Calculated properties

formula  symmetry  case  method  remark  result  lab value
FePdPt2  P4/mmm, #123  uniaxial strain ∥ [110]: +1.5%  EAM (force field)  -  minimum optical phonon frequency ω_min at the Γ point (imaginary modes negative) 110.0 cm-1  -
C10H5Cl4NS2  P21, #4  -  r2SCAN+rVV10  -  11 component of the elastic stiffness tensor in Voigt notation 15.6 GPa; 12 component of the elastic stiffness tensor in Voigt notation 6.8 GPa; 13 component of the elastic stiffness tensor in Voigt notation 11.0 GPa; 22 component of the elastic stiffness tensor in Voigt notation 20.2 GPa; 23 component of the elastic stiffness tensor in Voigt notation 6.3 GPa; 33 component of the elastic stiffness tensor in Voigt notation 15.2 GPa  -
L21 Ni2HfSn  -  -  B3LYP  -  a 6.307 Å  a = 6.237 Å (AlCu2Mn type, powder)
MgMnAl9  P63/mmc, #194  -  r²SCAN  -  unsigned quadrupole coupling constant (QCC) of Mn 22.6 MHz; highest Mn NQR frequency 6.77 MHz  -
CuP2  P21/c  -  BLYP  -  ΔEf -0.11 eV atom⁻¹  formation enthalpy -29 kcal/mol (298 K)
CaLaCuSeS2  Cmcm  -  r²SCAN  -  highest LO frequency of the IR-active modes 307 cm-1  -
Hf3Co2Cu2Sb4  P-4m2, #115  temperature: 300, bands: hse06, carriers: electrons, doping: 19  phonons at Γ and the response to a field (r2SCAN)  -  static permittivity entered in the AMSET transport calculation 24.2; effective polar phonon frequency in energy units 30 meV  -
GaAl7N8  Cm  -  r²SCAN  -  slope of Eg(T) at room temperature -0.50 meV/K; band gap ZPR -428 meV; Eg(300 K) − Eg(static lattice) -495 meV; Eg(300 K) − Eg(0 K) -67 meV; average electronic dielectric constant 4.30  -
MnSiO3  Pbcn  at 600 K  r2SCAN+U  -  frequency ω at which the normalized cumulative κL reaches 50% 165 cm-1; frequency ω at which the normalized cumulative κL reaches 90% 685 cm-1  -
MnGaTaO6  P42nm, #102  -  r2SCAN+U  -  antiferromagnetic ordering temperature 14 K; T_MFA 19 K; Weiss constant θ 7.5 K; magnon energy bandwidth 5.0 meV; maximum spin wave speed c_max 0.81 km/s  -
PtGe (101) (Pnma)/AuSn (0001) (P63/mmc) interface  -  -  r2SCAN+rVV10  -  W_sep 1.88 J/m²; closest atomic contact across the interface 2.55 Å; junction contact potential 0.657 eV  -
Cr4Al  I4/m  -  PBEsol  -  bulk modulus 236 GPa  -
amorphous TaScOx (Ta:Sc = 89:11)  -  -  r2SCAN+rVV10  a learned potential made the glass; this method failed its lab check; its conductivities tend to be low  vibrational thermal conductivity at 100 K in the Allen–Feldman model 0.345 W/(m·K); vibrational thermal conductivity at 150 K in the Allen–Feldman model 0.467 W/(m·K); vibrational thermal conductivity at 200 K in the Allen–Feldman model 0.556 W/(m·K); vibrational thermal conductivity at 250 K in the Allen–Feldman model 0.622 W/(m·K); vibrational thermal conductivity at 400 K in the Allen–Feldman model 0.735 W/(m·K); vibrational thermal conductivity at 500 K in the Allen–Feldman model 0.773 W/(m·K)  -
CaNiCuP2  I-4m2  (104) surface, no spin  r²SCAN  -  surface energy per unit area 0.97 J/m²  -
1T-niobium ditelluride  -  -  MS2  -  average DOS within approximately ±0.4 eV of the Fermi level 0.582 states/eV per atom  -
Tc8Co  I4/mmm, #139  -  r2SCAN+DMFT at 600 K with a fixed double counting, paramagnetic, with an assumed rate for phonons  with mostly assumed scattering  ρ_DMFT(600 K) 14 micro-ohm cm; DFT+DMFT thermopower S(600 K) 5.3 uV/K  -
MgRh2Sn  Fm-3m, #225  -  r²SCAN  -  11 component of the elastic stiffness tensor in Voigt notation 215 GPa; 12 component of the elastic stiffness tensor in Voigt notation 141 GPa; 44 component of the elastic stiffness tensor in Voigt notation 97.5 GPa  -
CsSnTe2  P-1, #2  -  r2SCAN+rVV10  -  net magnetization 0.00 μB/atom  -
Zn2V3O8  P1, #1  (110) slab, top layer half a plane of Zn, then 2 O, V, 2 O, Zn and V2O3 and, on the other side, top layer half a plane of Zn, then O  r2SCAN+U  -  mean specific surface energy 0.97 J/m²; mean tensile surface stress averaged over in-plane directions 0.0 N/m  -
SnP4O11  Cmce, #64  -  r²SCAN  -  Vzz at the Sn nucleus -11.0 ×10²¹ V/m²; electric field gradient asymmetry η at the tin nucleus 0.06  -
BaRhZnGa  R3m  -  r²SCAN  -  average partial charge on barium by Bader partitioning 1.19 e; average partial charge on rhodium by Bader partitioning -1.12 e; average partial charge on zinc by Bader partitioning -0.09 e; average partial charge on gallium by Bader partitioning 0.02 e  -
Li5AgCl6  C2/m, #12  -  r²SCAN  -  atomic volume 17.7 Å3/atom  -
Cs2K2Mg4Bi3Sb  I4mm, #107  -  HSE06  -  density ρ 4.505 g/cm3; mean nearest-neighbour distance 3.220 Å; a 6.982 Å; unit-cell parameter c 18.00 Å; average nearest-neighbor distance at the 4-coordinate Bi site 3.007 Å  -
Cs3UNp2S6  C2/m, #12  -  r2SCAN+rVV10  -  absolute value of the spin moment μS at the U site (SOC included) 2.38 Bohr magnetons; absolute value of the spin moment μS at the Np site (SOC included) 3.51 Bohr magnetons; total spin moment M_spin with spin–orbit coupling (SOC) 10.64 μB per formula unit  -
La12Co5Rh  C2/m  -  r2SCAN+rVV10  -  plasma frequency 2.72 eV; root-mean-square Fermi velocity 2.98 ×10⁵ m/s; interconnect figure of merit ρλ 21.4 ×10⁻¹⁶ Ω m²; ωp,min 2.10 eV; highest plasma frequency ωp in any direction 2.99 eV; ρλ product along the best axis 18.3 ×10⁻¹⁶ Ω m²  -
Mg2C  Fm-3m  interstitial C  the study of a defect (r2SCAN, against HSE06's band edges, with one trapped carrier's self-interaction removed)  -  E_form (mid-gap Fermi level, growth conditions favoring the defect) 1.57 eV; interstitial E_f at EF = Eg/2 (elemental chemical potential) 1.57 eV  -
LiFeGe2O6  C2/c, #15  -  r2SCAN+U  -  energy above hull (E_hull) 16 meV/atom; density ρ 4.43 g/cm3  -
InAl3P2SbAs  Cm  +2% biaxial strain in the (100) plane, other dimensions held  MN12-SX  -  theoretical energy band gap 1.18 eV  -
CdI2-type silicon disulfide  P-3m1, #164  under uniaxial strain of +1% in the [11-20] direction, other dimensions fixed  PET-OMat-S+D3(BJ) (machine-learned potential)  without LO-TO splitting  highest Γ-point phonon frequency 569 cm-1  unstrained SiS2 (bulk chain structure of edge-sharing tetrahedra, Ibam): highest zone-centre phonon 630 cm⁻¹ (Raman)
BiVCl6  R-3  -2% uniaxial strain along [0001]  LDA  -  net magnetization 0.25 μB/atom  -
F-43m InAs(100) on P-4m2 CdZnTe2(001) [zincblende (100)], fit 4  -  -  HSE06  not checked against measurements  valence band discontinuity ΔEv (positive if higher in InAs) -0.14 eV; conduction band discontinuity ΔEc (positive if higher in InAs) -1.38 eV  -
Sc9Ga3O2  P-3m1  Zn substituting for Ga (site 2 of 2), 1 in 6  PBEsol  -  substitutional energy 0.74 eV  -